Computed values

Task: estimate the r2SCAN+rVV10 result for HfGa intermetallic (P4/mmm).
Answer: average volume per atom 17.9 Å³/atom
In experiments on HfGa (Pbcm), the volume is 18.35 Å³/atom (diffraction).

Q: What does DFT (PBEsol) give for B$_{4}$InN$_{5}$ (Imm2) (external pressure of 3 GPa)?
A: The average volume per atom is 7.2 Å³/atom.

Task: estimate the SCAN result for Cs$_{2}$HgSe$_{2}$ (cesium mercury selenide) (Pbam).
Answer: average volume per atom 41.2 Å³/atom
In the lab, it shows a volume of 39.83 Å³/atom (100 K, diffraction).

Q: What does DFT (r2SCAN) give for Ca$_{3}$Ga$_{2}$Ge$_{3}$O$_{12}$ (Ia$\bar{3}$d)?
A: The average volume per atom is 11.5 Å³/atom.
In experiments on Ca3Ga2Ge3O12 (Ia-3d), the volume is 11.51 Å³/atom (300 K, diffraction).

Q: What does AM05 give for BaWSe3 (Pm-3m)?
A: The average volume per atom is 24.8 Å³/atom.

Q: What does DFT (PBEsol) give for Li$_{2}$AgF$_{3}$ (lithium silver fluoride) (P$\bar{3}$m1)?
A: The average volume per atom is 9.8 Å³/atom.

Task: estimate the rVV10 result for SSe$_{3}$Zr$_{2}$ (P$\bar{1}$).
Answer: average volume per atom 26.1 Å³/atom

Task: estimate the PET-OMat-S (machine-learned potential) result for Ti$_{2}$MoSn intermetallic (Cmcm).
Answer: average volume per atom 17.3 Å³/atom

Task: estimate the r2SCAN+rVV10 result for MoAlOCl4 (C2/m).
Answer: average volume per atom 21.6 Å³/atom

Task: estimate the r2SCAN-L result for Pb2NbTaO6 (P4/mmm) (at 12 GPa).
Answer: average volume per atom 12.7 Å³/atom

Task: estimate the DFT (r2SCAN) result for Ta2VRh (P4/mmm).
Answer: average volume per atom 15.7 Å³/atom

Q: What does DFT (r2SCAN) give for AlKO$_{4}$Si (P31c)?
A: The average volume per atom is 14.4 Å³/atom.
Measurements on it find a volume of 14.32 Å³/atom (diffraction).